Simulation summary

- Sc$_{2}$Sn$_{2}$Te$_{5}$ in P$\bar{3}$m1: mBEEF calculated band-gap energy 0.2 eV
- AlIrRuSc in F$\bar{4}$3m: r2SCAN meta-GGA calculated band-gap energy 0.0 eV
- Ce$_{4}$CBr$_{2}$Cl$_{3}$ in C2/m: r2SCAN+U calculated band-gap energy 0.0 eV
- Pt$_{2}$YLa in Amm2, +1.6% biaxial strain in the (001) plane, other dimensions held: DFT (PBEsol) calculated band-gap energy 0.0 eV
- Rh$_{5}$V$_{4}$Nb in P4/mmm: AM05 calculated band-gap energy 0.0 eV
- HfTiAg4Al2 in P-6m2, on the lattice of HfTiPd4Al2: HSE06 hybrid DFT calculated band-gap energy 0.0 eV
- HgIrF6 in R-3: r2SCAN meta-GGA calculated band-gap energy 0.3 eV
- Ca$_{4}$SeTe$_{3}$ in Cmmm, +3% uniaxial strain along [010], other dimensions held: HSE12s calculated band-gap energy 2.4 eV
- Zn$_{4}$Au$_{4}$Y$_{3}$ in Immm: r2SCAN meta-GGA calculated band-gap energy 0.0 eV
- In(SeO3)Cl in Pbca, No. 61: HSE06 hybrid DFT calculated band-gap energy 5.0 eV
- CuScSi in P6$_{3}$/mmc, -0.8% biaxial strain in the (0001) plane: HSE06 hybrid DFT calculated band-gap energy 0.0 eV
- LaGaSe2 in P21, +3% biaxial strain in the (001) plane: TASK calculated band-gap energy 1.4 eV
- BiAgTlCl$_{6}$ in C2: HSE06 hybrid DFT calculated band-gap energy 0.9 eV
- ZnGa$_{2}$In in R$\bar{3}$m: BLYP calculated band-gap energy 0.0 eV
- NaFeNb2O6 in P42/nmc: r2SCAN meta-GGA calculated band-gap energy 0.0 eV
- PbIn2PaBr8 in P2/m: r2SCAN+rVV10 calculated band-gap energy 1.2 eV
- HgCdMg$_{2}$Se$_{4}$ in P3m1, (11$\bar{2}$0) surface, 4.3 Å film: DFT (PBEsol) calculated band-gap energy 2.2 eV
- Ga$_{2}$CoSe$_{4}$ in I$\bar{4}$2m: TASK calculated band-gap energy 1.3 eV
- SrLiN in I4mm: r2SCANh calculated band-gap energy 2.1 eV
- VZr$_{2}$YO$_{8}$ in P2/c: HSE06 hybrid DFT calculated band-gap energy 4.1 eV
- HgGeF6 in R-3: DD-r2SCANH calculated band-gap energy 7.7 eV
- SnGeHfO$_{6}$ in P312: HSE06 hybrid DFT calculated band-gap energy 3.6 eV
- TaRb$_{2}$Br$_{4}$F$_{2}$ in C2/m: HSE06 hybrid DFT calculated band-gap energy 2.5 eV
- AsSe6IF6 in P2/c: HSE06 hybrid DFT calculated band-gap energy 2.3 eV
- Ti$_{2}$CoS$_{4}$ in C2/m: HISS calculated band-gap energy 0.0 eV
- CoNdAsO in P4/nmm: HSE06 hybrid DFT (remark: 4f levels left out) calculated band-gap energy 0.0 eV [measured: band gap = 0 eV (metallic, no gap)]
- laitakarite (Bi$_{4}$Se$_{3}$) in R$\bar{3}$m, +2.4% uniaxial strain along [11-20], other dimensions held: rVV10 calculated band-gap energy 0.0 eV
- Al$_{4}$Pd$_{3}$IrLa$_{2}$ in P$\bar{4}$m2: r2SCAN meta-GGA calculated band-gap energy 0.0 eV
- RuLi$_{2}$TeO$_{6}$ in Pnn2: HSE06 hybrid DFT calculated band-gap energy 1.7 eV
- Ti$_{3}$Ba$_{4}$O$_{10}$ in Fmm2: HSE06 hybrid DFT calculated band-gap energy 3.8 eV
- LiO$_{8}$ in P2/m: r2SCAN+rVV10 calculated band-gap energy 0.0 eV
- CoPt6In in P4/mmm: HSE06 hybrid DFT calculated band-gap energy 0.0 eV